Computed values

According to r2SCAN, Na4ZrMo4O16 (I41/a) has a shear modulus of 21.5 GPa, a Young's modulus of 56.9 GPa, a Poisson ratio of 0.33, a density of 3.85 g/cm³, a hydrostatic bulk modulus of 54.2 GPa and a universal anisotropy index of 0.28.
According to LDA, CaHfO₃ (calcium hafnium oxide) (#148) (remark: doubtful: it includes the strain energy of another functional's geometry) has an energy of formation of -3.79 eV per atom. As measured, CaHfO3 (Pnma) has a formation enthalpy of -3.755 eV/atom (298 K).
According to HSE06, the O(1s) photoemission peak of Sc₃TiO₆ (scandium titanium oxide) (#2) has a binding energy from the valence band top of 529.58 eV.
At the r2SCAN level, ordered Na₀.₇₅Li₀.₂₅AgF₂ (#12) shows a mean Bader charge (Na) of 0.89 e, a mean Bader charge (Li) of 0.93 e, a mean Bader charge (Ag) of 0.72 e and a mean Bader charge (F) of -0.81 e.
At the r2SCAN+D3 level, PbFeO(BO₃) (#62) shows a lattice constant a of 6.924 Å, a lattice constant b of 5.954 Å and a lattice constant c of 8.426 Å. Experiment gives it a = 6.984, b = 5.974, c = 8.345 Å (diffraction, on the paper's own axes).
At the r2SCAN+rVV10 level, AgBiP₂Se₆ (#148) shows a shear modulus of 12.9 GPa, a Young's modulus of 33.3 GPa, a Poisson ratio of 0.29, a density of 5.52 g/cm³, a hydrostatic bulk modulus of 23.0 GPa and a universal anisotropy index of 2.0.
At the r2SCAN level, GdH₃ (gadolinium hydride) (#194) shows a net moment of 0.00 μB per atom.
According to HSE06, Sr₄La₂MgRu₂O₁₂ (#129) has a calculated gap of one spin of 1.56 eV.
At the r2SCAN level, Sr2CuAu6Si (R-3m) shows a resistivity times mean free path along worst axis of 25.4 ×10⁻¹⁶ Ω m².
At the r2SCAN+rVV10 level, Sn₇SBr₁₂ (#148) shows a nearest neighbours (Sn–Br) of 2.91 Å and a nearest neighbours (Sn–S) of 2.95 Å.
According to r2SCAN, intermetallic PdAu₂Sn₆ (#12) has a mean Bader basin volume (Pd) of 20.9 Å³, a mean Bader basin volume (Au) of 27.9 Å³ and a mean Bader basin volume (Sn) of 26.3 Å³.
At the r2SCAN+rVV10 level, Ni2SbTe (P-3m1) shows a unscreened plasma energy of free electrons of 4.32 eV, a least unscreened plasma energy over polarisations of 2.58 eV, a lowest plasmon of 17.43 eV, a plasmonic quality −ε1/ε2 at 633 nm of 0.48, a sunlight absorbed by an opaque piece of 39 % and a daylight through a 10 nm film of 33 %.